Crystal  Symmetry  measured  Method  Remark  Result
TeSe3O  P1  -  r²SCAN+rVV10  -  compression modulus 12 GPa
tetradymite-type Bi2Te2Se  R-3m  -  r²SCAN+SOC  The undoped crystal's own electrons and holes change the coefficient by 10 μV/K or more up to 10¹⁸ per cm³ at 300 K, up to 10¹⁹ at 600 K and up to 10²⁰ at 900 K, and the second set's often at heavier doping and lower temperature too. Those values, of which some even have their sign reversed, hang on the gap, and on giving electrons and holes the same relaxation time. r2SCAN usually makes a gap too narrow. HSE06 gives these bands a gap of 0.27 eV  intrinsic Seebeck coefficient at room temperature with DOS scattering -364 μV/K; intrinsic Seebeck coefficient at 600 K with DOS scattering -197 μV/K; intrinsic Seebeck coefficient at 900 K with DOS scattering -147 μV/K
In2Pt  Fm-3m  volume 21.37 Å³/atom (diffraction)  LDA+SOC  -  mean atomic volume 21 Å3/atom
IrCu3Cs2F12  R-3m  -  r²SCAN+U  -  absolute value of the spin moment μ_S at the Cu site (SOC included) 0.80 Bohr magnetons; total spin mag. moment incl. SO coupling 1.68 μB per formula unit